| Formula | Space group | Functional | Result | experiment |
|---|---|---|---|---|
| L12 Pt₃In | Pm3̄m | PBEsol with spin–orbit coupling | dimensionless electron–phonon coupling (EPC) strength λ 0.37; Σλ_ν/λ for the three lowest phonon branches (ν = 1–3) 42 %; critical temperature for superconductivity 0.12 K; Tc (anisotropic) 0.13 K; McMillan superconducting critical temperature 0.13 K; Allen–Dynes Tc 0.13 K | - |
| Y₂PdCuGa₄ | Amm2 | r²SCAN | dimensionless electron–phonon coupling (EPC) strength λ 0.30; Σλ_ν/λ for the three lowest phonon branches (ν = 1–3) 21 %; critical temperature for superconductivity 0.00 K; Tc (anisotropic) 0.00 K; electronic specific heat coefficient γ including electron-phonon enhancement 6.8 mJ/(K² mol of formula units); density of states at the Fermi level for both spins 0.28 per eV per atom | - |
| BaAl₂Ge₂ | I4/mmm | r²SCAN | dimensionless electron–phonon coupling (EPC) strength λ 0.35; Σλ_ν/λ for the three lowest phonon branches (ν = 1–3) 24 %; critical temperature for superconductivity 0.00 K; Tc (anisotropic) 0.10 K; electronic specific heat coefficient γ including electron-phonon enhancement 3.3 mJ/(K² mol of formula units); density of states at the Fermi level for both spins 0.21 per eV per atom | - |
| Ir2NbAl | P4/mmm | PBEsol with spin–orbit coupling | dimensionless electron–phonon coupling (EPC) strength λ 0.46; Σλ_ν/λ for the three lowest phonon branches (ν = 1–3) 50 %; critical temperature for superconductivity 0.80 K; Tc (anisotropic) 1.4 K; McMillan superconducting critical temperature 0.90 K; Allen–Dynes Tc 0.91 K | - |
| Sc₂MgRh₄Ga | P4/mmm | r²SCAN | dimensionless electron–phonon coupling (EPC) strength λ 0.13; Σλ_ν/λ for the three lowest phonon branches (ν = 1–3) 22 %; critical temperature for superconductivity 0.00 K; Tc (anisotropic) 0.00 K; electronic specific heat coefficient γ including electron-phonon enhancement 6.7 mJ/(K² mol of formula units); density of states at the Fermi level for both spins 0.31 per eV per atom | - |
| WMo | Cmmm | PBEsol with spin–orbit coupling | dimensionless electron–phonon coupling (EPC) strength λ 0.34; Σλ_ν/λ for the three lowest phonon branches (ν = 1–3) 50 %; critical temperature for superconductivity 0.00 K; Tc (anisotropic) 0.15 K; electronic specific heat coefficient γ including electron-phonon enhancement 3.1 mJ/(K² mol of formula units); density of states at the Fermi level for both spins 0.49 per eV per atom | - |
| Sc₃NiZn₂ | P4/mmm | r²SCAN | dimensionless electron–phonon coupling (EPC) strength λ 0.47; Σλ_ν/λ for the three lowest phonon branches (ν = 1–3) 47 %; critical temperature for superconductivity 0.65 K; Tc (anisotropic) 0.74 K; McMillan superconducting critical temperature 0.78 K; Allen–Dynes Tc 0.80 K | - |
| Ta₄NiP | P4/mcc | r²SCAN | dimensionless electron–phonon coupling (EPC) strength λ 0.49; Σλ_ν/λ for the three lowest phonon branches (ν = 1–3) 14 %; critical temperature for superconductivity 1.2 K; Tc (anisotropic) 1.3 K; McMillan superconducting critical temperature 1.3 K; Allen–Dynes Tc 1.4 K | - |
| YPdZn | P6̄2m | r²SCAN | dimensionless electron–phonon coupling (EPC) strength λ 0.68; Σλ_ν/λ for the three lowest phonon branches (ν = 1–3) 28 %; critical temperature for superconductivity 2.6 K; Tc (anisotropic) 2.8 K; McMillan superconducting critical temperature 2.9 K; Allen–Dynes Tc 3.0 K | - |
| Pd₃Cu₂Ag | P4/mmm | r²SCAN | dimensionless electron–phonon coupling (EPC) strength λ 0.17; Σλ_ν/λ for the three lowest phonon branches (ν = 1–3) 43 %; critical temperature for superconductivity 0.00 K; Tc (anisotropic) 0.00 K; electronic specific heat coefficient γ including electron-phonon enhancement 7.6 mJ/(K² mol of formula units); density of states at the Fermi level for both spins 0.46 per eV per atom | - |
| Nb₂CTeS | P3m1 | r²SCAN | dimensionless electron–phonon coupling (EPC) strength λ 0.47; Σλ_ν/λ for the three lowest phonon branches (ν = 1–3) 23 %; critical temperature for superconductivity 1.2 K; Tc (anisotropic) 1.3 K; McMillan superconducting critical temperature 1.3 K; Allen–Dynes Tc 1.3 K | - |
| half-Heusler MgCuSb | F-43m | r²SCAN | dimensionless electron–phonon coupling (EPC) strength λ 0.11; Σλ_ν/λ for the three lowest phonon branches (ν = 1–3) 57 %; critical temperature for superconductivity 0.00 K; Tc (anisotropic) 0.00 K; electronic specific heat coefficient γ including electron-phonon enhancement 0.84 mJ/(K² mol of formula units); density of states at the Fermi level for both spins 0.11 per eV per atom | - |
| Sc₅Ru₄Pd | P4/mmm | r²SCAN | dimensionless electron–phonon coupling (EPC) strength λ 0.23; Σλ_ν/λ for the three lowest phonon branches (ν = 1–3) 14 %; critical temperature for superconductivity 0.00 K; Tc (anisotropic) 0.00 K; electronic specific heat coefficient γ including electron-phonon enhancement 15 mJ/(K² mol of formula units); density of states at the Fermi level for both spins 0.54 per eV per atom | - |
| MnFe₃Co₄ | Im3̄m | GGA-PBEsol | electron-phonon coupling strength in the minority spin channel 0.23; transport e-ph coupling strength of minority-spin electrons 0.26 | - |
| FeSi-type PtGa | - | PBEsol with spin–orbit coupling | dimensionless electron–phonon coupling (EPC) strength λ 0.22; Σλ_ν/λ for the three lowest phonon branches (ν = 1–3) 23 %; critical temperature for superconductivity 0.00 K; Tc (anisotropic) 0.00 K; electronic specific heat coefficient γ including electron-phonon enhancement 1.2 mJ/(K² mol of formula units); density of states at the Fermi level for both spins 0.21 per eV per atom | superconducting temperature = 1.74 K (B20) |
| YAgSn | P6₃mc | r²SCAN | dimensionless electron–phonon coupling (EPC) strength λ 0.08; Σλ_ν/λ for the three lowest phonon branches (ν = 1–3) 20 %; critical temperature for superconductivity 0.00 K; Tc (anisotropic) 0.00 K; electronic specific heat coefficient γ including electron-phonon enhancement 0.93 mJ/(K² mol of formula units); density of states at the Fermi level for both spins 0.12 per eV per atom | - |
| Sc₃Zn₃N | Fd3̄m | r²SCAN | dimensionless electron–phonon coupling (EPC) strength λ 0.27; Σλ_ν/λ for the three lowest phonon branches (ν = 1–3) 3 %; critical temperature for superconductivity 0.00 K; Tc (anisotropic) 0.12 K; electronic specific heat coefficient γ including electron-phonon enhancement 8.5 mJ/(K² mol of formula units); density of states at the Fermi level for both spins 0.41 per eV per atom | - |
| Ba₂Bi₃ | Immm | PBEsol with spin–orbit coupling | dimensionless electron–phonon coupling (EPC) strength λ 0.66; Σλ_ν/λ for the three lowest phonon branches (ν = 1–3) 37 %; critical temperature for superconductivity 1.3 K; Tc (anisotropic) 1.5 K; McMillan superconducting critical temperature 1.5 K; Allen–Dynes Tc 1.5 K | superconducting temperature = 4.4 K |
| L21 Ni₂ZrSn | - | r²SCAN | dimensionless electron–phonon coupling (EPC) strength λ 0.75; Σλ_ν/λ for the three lowest phonon branches (ν = 1–3) 72 %; critical temperature for superconductivity 2.8 K; Tc (anisotropic) 2.9 K; McMillan superconducting critical temperature 3.1 K; Allen–Dynes Tc 3.2 K | - |
| Sc₄RhGa₁₂ | Im3̄m | r²SCAN | dimensionless electron–phonon coupling (EPC) strength λ 0.33; Σλ_ν/λ for the three lowest phonon branches (ν = 1–3) 13 %; critical temperature for superconductivity 0.00 K; Tc (anisotropic) 0.00 K; electronic specific heat coefficient γ including electron-phonon enhancement 13 mJ/(K² mol of formula units); density of states at the Fermi level for both spins 0.25 per eV per atom | - |
| Sr2AgIn3 | Cm | r²SCAN | dimensionless electron–phonon coupling (EPC) strength λ 0.43; Σλ_ν/λ for the three lowest phonon branches (ν = 1–3) 40 %; critical temperature for superconductivity 0.24 K; Tc (anisotropic) 0.27 K; McMillan superconducting critical temperature 0.28 K; Allen–Dynes Tc 0.28 K | - |
| LaMg4Cu | P-62m | r²SCAN | dimensionless electron–phonon coupling (EPC) strength λ 0.35; Σλ_ν/λ for the three lowest phonon branches (ν = 1–3) 21 %; critical temperature for superconductivity 0.00 K; Tc (anisotropic) 0.00 K; electronic specific heat coefficient γ including electron-phonon enhancement 12 mJ/(K² mol of formula units); density of states at the Fermi level for both spins 0.62 per eV per atom | - |
| Ni2In-type MnPtGa | - | GGA-PBEsol | electron-phonon coupling strength in the minority spin channel 0.62; transport e-ph coupling strength of minority-spin electrons 0.67 | - |
| Co₂FeAl | P4/mmm | GGA-PBEsol | electron-phonon coupling strength in the minority spin channel 0.057; transport e-ph coupling strength of minority-spin electrons 0.053 | - |